- C4HBr2NO2 (P21/c, No. 14): r2SCAN+rVV10 atomic volume 15.0 Å3/atom [experiment: volume 15.94 Å³/atom (298 K, diffraction)]
- YbAl2 (Fd-3m): r2SCAN atomic volume 20.0 Å3/atom
- BaSrGa2Al2 (P4mm): r2SCAN atomic volume 26.5 Å3/atom
- Fe3Rh2Pd (P4/mmm, No. 123): r2SCAN atomic volume 13.6 Å3/atom